{"formula": "C13H13ClN2O", "sg": "P-1", "xc": "r²SCAN+rVV10 shifted to the HSE06 gap", "refractive index in the long-wavelength limit": 1.91, "electronic dielectric constant": 3.66, "real part of the complex refractive index at 589 nm": 2.05, "static electronic birefringence": 0.584, "refractive-index anisotropy at 589 nm": 0.717, "V-number": 5.5}
{"formula": "A15 Cr3Si", "xc": "GAM", "density of states within about 0.4 eV of the Fermi energy [states/eV per atom]": 0.725}
{"formula": "Rb4MgAs2", "sg": "R-3m", "xc": "r²SCAN+rVV10", "nearest-neighbour Mg–As distance [Å]": 2.46, "nearest-neighbour Rb–As distance [Å]": 3.44}
{"formula": "ZnCu2GeTe3S", "sg": "Cm", "xc": "r²SCAN+rVV10", "K0 [GPa]": 63}
{"formula": "Rb2Se(111) (Fm-3m)/CaZn2As2(0001) (P-3m1)", "xc": "r²SCAN+rVV10", "W_sep [J m⁻²]": 0.35, "closest atomic contact across the interface [Å]": 2.42, "interfacial dipole shift [eV]": -1.82}
{"formula": "low-temperature 4H-MnSrO3", "observed": "ordered moment = 2.27 μB (for Mn, at a low temperature, by neutron diffraction, on a powder)", "xc": "r²SCAN+U", "maximum sphere-projected spin moment [μB]": 2.51, "average spin splitting in the highest 1 eV of occupied states [eV]": 0.018, "average spin splitting within 1 eV above the conduction band minimum [eV]": 0.015, "E(best non-AM order) − E(best AM order) [meV per magnetic atom]": 13}
{"formula": "In2GaP2Bi", "sg": "Cm", "xc": "PET-OMat-S (machine-learned potential)", "K0 [GPa]": 48}
{"formula": "VTmO4", "sg": "I4_1/amd", "xc": "r2SCAN meta-GGA", "ab-plane effective electron mass [m0]": 1.4, "effective electron mass in the c direction [m0]": 1.0}
{"formula": "W2N", "sg": "P6_3/mmc", "case": "along: 0 0 1", "xc": "rev-vdW-DF2", "theoretical tensile strength [GPa]": 51.6, "critical tensile strain εc at peak stress [%]": 20}
{"formula": "CaMg3SiN4", "sg": "I41/a", "case": "(110) surface, ending in N over Ca, Ca and N, from the bulk band edges", "xc": "r2SCAN meta-GGA", "CBM depth below vacuum [eV]": 1.0}
{"formula": "ZnAl2Se3S", "sg": "P1", "xc": "r2SCAN meta-GGA", "average on-site force constant of Zn [N/m]": 96, "average on-site force constant of Al [N/m]": 182, "average on-site force constant of Se [N/m]": 141, "average on-site force constant of S [N/m]": 149}
{"formula": "LuAlO3", "sg": "Pnma", "xc": "r2SCAN meta-GGA", "dν/dP of the highest-wavenumber mode [cm-1/GPa]": 4.9, "−∂ln ν/∂ln V for the topmost phonon mode": 1.49, "lowest mode Grüneisen parameter γi, excluding modes below 50 cm-1": 0.67, "B [GPa]": 221}
{"formula": "MgHf2Cu2", "sg": "P4/mbm", "xc": "r2SCAN meta-GGA", "optical dielectric constant (real part, 633 nm)": -4.6, "imaginary dielectric function ε2(633 nm)": 20}
{"formula": "Ti5O2", "sg": "C2/c", "case": "(331)-oriented surface, Ti5O2-terminated, with Ti5O2 beneath", "xc": "r2SCAN meta-GGA", "out-of-plane displacement of outer oxygen atoms (positive away from the slab centre) [Å]": 0.00}
{"formula": "Ag2O5S", "sg": "C2/m", "xc": "r2SCAN meta-GGA", "pressure coefficient of the band gap dE_g/dP [meV/GPa]": 10.1, "computed bandgap volume deformation potential αV [eV]": -0.37, "computed rate of change of the minimum vertical gap with the natural logarithm of volume [eV]": -0.43, "bulk modulus [GPa]": 36.4}
{"formula": "AuCu2Hf", "sg": "Pmmn", "xc": "r2SCAN meta-GGA", "E_f [eV atom⁻¹]": -0.3}
{"formula": "monoclinic HfO2", "sg": "P21/c", "case": "Au on Hf's site", "xc": "HSE06 hybrid DFT", "charge-state transition level (-/+) referenced to the VBM [eV]": 1.29, "charge-state transition level (-/+) under the CBM [eV]": 4.43, "charge-state transition level (2-/-) referenced to the VBM [eV]": 3.25, "charge-state transition level (2-/-) under the CBM [eV]": 2.47, "charge-state transition level (3-/2-) referenced to the VBM [eV]": 3.78, "charge-state transition level (3-/2-) under the CBM [eV]": 1.94}
{"formula": "TaZrMg", "sg": "Cmme", "xc": "EAM (force field)", "mean atomic volume [Å³/atom]": 21}
{"formula": "PdNi3Zr3As4", "sg": "Pm", "xc": "r2SCAN meta-GGA", "shear elastic modulus [GPa]": 65.0, "Young's modulus [GPa]": 169, "Poisson's coefficient ν": 0.30, "mass per unit volume [g/cm³]": 7.79, "bulk modulus [GPa]": 139, "universal anisotropy": 0.15}
{"formula": "In6Ag6La", "sg": "Immm", "xc": "r2SCAN meta-GGA", "remark": "metallic, and in good metals electrons carry most of the heat", "B/G ratio": 2.07, "longitudinal sound velocity [km/s]": 3.80, "sound velocity vT (shear mode) [km/s]": 2.06, "Debye sound velocity vD [km/s]": 2.30, "Debye temperature θD [K]": 247, "minimum lattice thermal conductivity [W/m-K]": 0.57}
{"formula": "HfTlRbSe3", "sg": "P2_1/m", "xc": "r²SCAN+rVV10", "energy above hull (E_hull) [meV per atom]": 0.0, "E_coh [eV atom⁻¹]": 4.29, "mass per unit volume [g/cm³]": 6.71, "energy of formation including the spin-orbit interaction [eV atom⁻¹]": -1.277}
{"formula": "GaScSe2O6F2", "sg": "Pm", "xc": "DFT (PBEsol)", "remark": "without LO-TO splitting", "highest phonon wavenumber at q = 0 (without LO–TO splitting) [cm^-1]": 865}
{"formula": "PtMgY", "sg": "P-62m", "xc": "r2SCAN meta-GGA", "elastic stiffness constant C11 [GPa]": 123, "elastic stiffness constant C12 [GPa]": 73.0, "elastic stiffness constant C13 [GPa]": 76.8, "elastic stiffness constant C33 [GPa]": 121, "elastic stiffness constant C44 [GPa]": 30.2}
{"formula": "scheelite-type WCaO4", "case": "point defect Zr_Ca, dopant: Zr, 12.5%", "xc": "r2SCAN meta-GGA", "total spin magnetic moment of the cell [μB]": 2}